[DFT (LDA)] C1 Ga1 W2 (P63/mmc, #194): ΔHf = 0.01 eV per atom
[r2SCAN+U] SrCaMnTiO6 (P21): ΔHf = -3.00 eV per atom
[DFT-r2SCAN] B6 Ca1 Hf1 O18 Sr6 (R-3, #148): ΔHf = -3.14 eV per atom
[DFT-r2SCAN] Ir1 O12 Sm6 (R-3, #148): ΔHf = -3.16 eV per atom
[DFT-r2SCAN] Y2Cu8Al3Ga (P-4m2): ΔHf = -0.36 eV per atom
[DFT-PBEsol] Ir1 P1 Sb1 (P21/c, #14): ΔHf = -0.61 eV per atom
[DFT-r2SCAN] Cu2 In1 Lu2 (P4/mbm, #127): ΔHf = -0.43 eV per atom
[DFT-r2SCAN] Cu1 La1 O3 (P4/mbm, #127): ΔHf = -2.25 eV per atom
[HSE06+D3] Ga12PoS11 (P31m): ΔHf = -0.70 eV per atom
[DFT-r2SCAN] Ag1 As1 Cu2 Te4 (I-42m, #121): ΔHf = -0.05 eV per atom
[AM05] Al1 Cd2 Li1 O4 (I-42m, #121) (remark: doubtful: it includes the strain energy of another functional's geometry): ΔHf = -1.78 eV per atom
[DFT-PBEsol] Al1 Ga3 S3 Se1 Te2 (Cm, #8): ΔHf = -0.55 eV per atom
[optB86b-vdW] In1 Na3 P2 (Ibam, #72) (remark: doubtful: it includes the strain energy of another functional's geometry): ΔHf = -0.37 eV per atom
[DFT-r2SCAN] F6 Na3 Zn1 (P21/c, #14): ΔHf = -2.58 eV per atom
[DFT-r2SCAN] Ni2 Ta3 Th1 (P6/mmm, #191): ΔHf = 0.05 eV per atom
[r2SCAN+rVV10] C2H5N3S2 (P21, #4): ΔHf = -0.17 eV per atom
[r2SCAN+U] NpMoO4 (Cmmm): ΔHf = -2.69 eV per atom
[DFT-PBEsol] Cs1 Rb1 Te1 (F-43m, #216): ΔHf = -1.00 eV per atom
[DFT-r2SCAN] As7 In4 Rb9 (P-1, #2): ΔHf = -0.56 eV per atom
[vdW-DF-cx] Mn3 Se8 V1 (P-3m1, #164) (remark: doubtful: it includes the strain energy of another functional's geometry): ΔHf = -0.49 eV per atom
[DFT-r2SCAN] austinite (CaZn(AsO4)(OH)): ΔHf = -1.97 eV per atom
[MACE-MPA-0 (machine-learned potential)] Rh2 W1 (I4/mmm, #139): ΔHf = -0.17 eV per atom
[DFT-r2SCAN] Al1 N4 Ta1 Ti1 (I212121, #24): ΔHf = -1.44 eV per atom
[rSCAN] Ni2 Pd1 Sn1 (Cmcm, #63) (remark: doubtful: it includes the strain energy of another functional's geometry): ΔHf = -0.23 eV per atom
[DFT-r2SCAN] Cu1 Ge2 La1 Pt1 (P4/nmm, #129): ΔHf = -0.83 eV per atom
[HSE06+D3] C15 ZrCr2: ΔHf = 0.19 eV per atom
[DFT-HSE06] Bi1 O1 S2 Y1 (Ima2, #46) (remark: doubtful: it includes the strain energy of another functional's geometry): ΔHf = -1.69 eV per atom
[r2SCAN+U] Fe1 Ir1 O6 Sn1 (P-31c, #163): ΔHf = -1.34 eV per atom
[BEEF-vdW] Mg3PdGa (Pmmn) (remark: doubtful: it relaxed to a cell whose proportions differ from the given one's by over 8%): ΔHf = -0.36 eV per atom
[DFT-r2SCAN] ZrO2 (Pbcn), no spin: ΔHf = -3.70 eV per atom; vs observed: ZrO2 (monoclinic, P21/c): formation enthalpy = -1100.6 kJ/mol (298 K)
[r2SCAN+rVV10] TlAmTe2 (R-3m): ΔHf = -1.03 eV per atom
[r2SCAN+U] holmium orthoferrite (HoFeO3): ΔHf = -2.91 eV per atom; vs observed: formation enthalpy = -1364 kJ/mol, or -2.828 eV/atom (298.15 K, solid-state electrochemical cells and DSC)